DFT results

A (100) slab of copper iodate (Cu(IO3)2) (P21) (terminated by O over O and O) was studied in r²SCAN, where its surface energy per unit area equals 0.5 J/m2.

Within r²SCAN+rVV10, the (110) surface of In7AlAs8 (F-43m) (ending in In3AlAs4 over As, from the bulk band edges) is found to have a surface ionization energy of 5.2 eV.

Within r²SCAN, Y2MgZr3N6 (C2/m) is found to have a D(EF) of 0.20 per eV per atom.

LaSe2F (Imma) was studied in r²SCAN, where its degree of spin polarisation at the Fermi energy equals 0.0 %.

The Rh_{i} defect in ScRhF6 (R-3) was studied in r²SCAN with HSE06 band edges, where its number of unpaired electrons in the +3 charge state equals 0.00, its number of unpaired electrons in the +2 charge state equals 1, its number of unpaired electrons in the +1 charge state equals 2, its number of unpaired electrons in the 0 charge state equals 1 and its number of unpaired electrons in the -1 charge state equals 0.00.

the ZrNbO4(100) surface (C2/m) (terminated by O over Nb, O and O) was studied in r²SCAN, where its work function Φ equals 3.8 eV.

Ta3N5(110) (Cmcm) with a FeP2(010) (Pnnm) overlayer was studied in r²SCAN+rVV10, where its work per unit area to separate the interface into two free surfaces equals 1.48 J/m2, its closest atomic contact across the interface equals 1.66 Å and its dipole potential step across the interface equals 1.05 eV.

MgRh3B (Amm2) was studied in r²SCAN, where its rhodium 4d occupation number per atom equals 8.3, its normalized first moment of the occupied Rh 4d projected density of states about EF equals -2.83 eV, its boron 2p occupation number per atom equals 2.4 and its normalized first moment of the occupied B 2p projected density of states about EF equals -4.83 eV.

Within r²SCAN+U, Sr6YMn(BO3)6 (P-1) (remark: without LO-TO splitting) is found to have a maximum zone-center phonon frequency (no LO-TO splitting) of 1321 cm-1.

AcAu3Ga2 (Pnma) was studied in r²SCAN, where its E_f equals -0.6 eV/atom.

half-Heusler lanthanum platinum bismuthide (F-43m) was studied in r²SCAN+rVV10, where its CIE 1976 lightness equals 79, its a* value equals -6, its CIELAB yellow-blue coordinate b* equals 26 and its C* (CIELAB color) equals 27.

Within r²SCAN, tetragonal potassium niobium oxide is found to have a powder d_eff of 11.7 pm/V, a d_max for E(2ω) ∥ E(ω) of 15.6 pm/V and a Miller's delta of 0.173 pm/V.

In0.25Al0.75N/AlN on GaN(0001) was studied in HSE06 + spin-orbit coupling, where its conduction-band edge of AlN above that of In0.25Al0.75N equals 1.260 eV, its calculated band gap Eg of In0.25Al0.75N equals 3.569 eV and its calculated band gap Eg of AlN equals 5.080 eV.

The (111) surface of Sr2GdBiO6 (P21/c) was studied in r²SCAN, where its surface energy per unit area equals 1.1 J/m2.

Within r²SCAN, MgRhIrIn (F-43m) is found to have an atomic volume of 16 Å3/atom.

Within r²SCAN, CaTaAsO6 (P-31c) is found to have a conduction-band Fröhlich electron–phonon coupling constant of 2.98, a stabilisation energy of the electron polaron of 204 meV, an electron polaron effective mass of 1.7 m_e and an average LO phonon energy of 68 meV.

Sc3AsTe (P21/m) was studied in r²SCAN, where its tellurium 5s occupation number per atom equals 1.7, its normalized first moment of the occupied Te 5s projected density of states about EF equals -12.73 eV, its tellurium 5p occupation number per atom equals 4.6 and its normalized first moment of the occupied Te 5p projected density of states about EF equals -4.44 eV.

Within r²SCAN+rVV10 with HSE06 band edges, the Mn_{Zn} defect in AgZn2AlTe4 (I-42m) (under the most favorable growth conditions for the defect) is found to have a formation energy in the -1 charge state with the Fermi level at the valence band maximum of 2.40 eV.

Within r²SCAN, MgGaSn2 (P4/mmm) is found to have a CIE 1976 lightness of 93, an a* value of 2, a CIELAB yellow-blue coordinate b* of 0.00 and a C* (CIELAB color) of 2.

Ba3Ga2(HPO3)6 (R-3) was studied in r²SCAN, where its atomic volume equals 13 Å3/atom. As measured, it has a volume of 12.91 Å³/atom (293 K, diffraction).

Within r²SCAN, the (01-12) surface of dolomite CaMg(CO3)2 (R-3) (ending in C over O) is found to have an energy of filled surface states above the top of the valence band of 0.57 eV and a mean in-plane tensile surface stress of 0.5 N/m.

Pm-3m ScPt3(110) on P6322 SrTa4O11(11-20) was studied in r²SCAN+rVV10, where its closest atomic contact across the interface equals 2.05 Å.

Na2HoMoO4(PO4) (Ibca) was studied in r²SCAN, where its EFG tensor eigenvalue Vzz for Na equals -1.58 ×10²¹ V/m², its asymmetry parameter η of the Na EFG tensor equals 0.49, its magnitude of CQ(Na) equals 3.98 MHz, its highest-frequency Na NQR line equals 2.07 MHz, its EFG tensor eigenvalue Vzz for Mo equals -4.73 ×10²¹ V/m² and its asymmetry parameter η of the Mo EFG tensor equals 0.75.

maricite sodium nickel orthophosphate (Pnma) was studied in r²SCAN+U shifted to the HSE06 gap, where its direct optical absorption onset E_onset at 1 μm⁻¹ equals 5.06 eV, its calculated onset–gap separation (E_onset − E_gap) equals 0.04 eV, its direct optical absorption onset E_onset at 10 μm⁻¹ equals 5.69 eV, its α at 589 nm (direct transitions only) equals 0.00 per μm and its ideal solar cell efficiency η (thickness L = 0.5 μm, direct absorption) equals 0.0 %.